Calculated properties

According to DD-RSH-CAM, monoclinic C₂H₆O₆ (P2₁/c) has a calculated E_g^dir of 8.534 eV.
According to r2SCAN+rVV10 with HSE06 band edges, Pmc21 ScAlN2(100) [wurtzite (11-20)] on F-43m CdTe(110) has a hole barrier from ScAlN₂ into CdTe of -0.26 eV and an electron barrier from CdTe into ScAlN₂ of 2.66 eV.
According to r2SCAN + SOC, holes in orthorhombic MgSnAsP (I2₁2₁2₁) has a maximum PF/τ at room temperature with a Seebeck coefficient of at least 100 μV/K in magnitude of 11 ×10¹⁰ W/(m K² s).
According to r2SCAN+rVV10, the hexagonal lanthanum fluoride selenide (101̄0)/cubic zinc sulfide (110) interface has an ideal work of separation (W_sep) of 0.474 J/m^2, a smallest cross-interface atomic separation of 1.95 angstrom and an interface dipole barrier of -0.883 eV.
According to PET-OMat-S (machine-learned potential), monoclinic Ir₂Co₈CuNi (C2) has a bulk modulus of 163 GPa.
According to r2SCAN, hexagonal PuNiAs (P6₃/mmc) has an interband ε_2 at 3 eV of 11 and an interband ε_2 at 5 eV of 8.2.
At the sX-LDA level, the (10-10) surface of SrTe (P63/mmc) (11.9 Å film) shows a calculated band gap of 2.19 eV. As measured, bulk SrTe (Fm-3m) has a smallest direct gap of 3.6 eV (optical spectroscopy).
According to r2SCAN+SOC, tetragonal HfZrSn (P4/nmm) (remark: doubtful: it includes the strain energy of another functional's geometry) has a formation enthalpy of -0.46 eV atom⁻¹.